DFT results

- HfRh [Pnma]: DFT (r2SCAN) distance to the convex hull 29 meV per atom, crystal binding energy relative to isolated atoms 6.82 eV atom⁻¹, D(EF) 0.37 per eV per atom, bare Sommerfeld coefficient 1.76 mJ/(mol K²), mass density 13.24 g/cm3, formation energy with SOC -0.921 eV atom⁻¹; vs experiment: HfRh (Pm-3m): formation enthalpy -0.9929 eV/atom (experimental value quoted from Topor and Kleppa); HfRh (phase not stated): Sommerfeld coefficient 2.5 mJ/(mol K²) (annealed 2 h at 1300 °C, low-temperature specific heat)